HfZr2S2Se4 [P3m1] (-0.75% biaxial strain in the (0001) plane) was studied in rev-vdW-DF2, where its volume equals 23.9 Å³ per atom. CaEuP₂O₇ [#2] was studied in r2SCAN meta-GGA, where its volume equals 13.2 Å³ per atom. In experiments on SrAgSb (P63/mmc), the volume is 27.93 Å³/atom (diffraction). SrAgSb [#194] was studied in r²SCAN+rVV10, where its volume equals 28.0 Å³ per atom. Within r2SCAN meta-GGA, Ba₂HfIrO₆ [#225] is found to have a volume of 13.7 Å³ per atom. AgSbSe₂ [#141] was studied in r2SCAN meta-GGA, where its volume equals 23.8 Å³ per atom. NaAgI₆ [#2] (+1.5% isotropic strain within the (001) plane) was studied in DFT (PBEsol), where its volume equals 41.1 Å³ per atom. Rb₂Cd₂SbBi [#99] was studied in DFT (PBEsol), where its volume equals 34.1 Å³ per atom. Mg4CuGa [I422] was studied in r2SCAN meta-GGA, where its volume equals 18.9 Å³ per atom.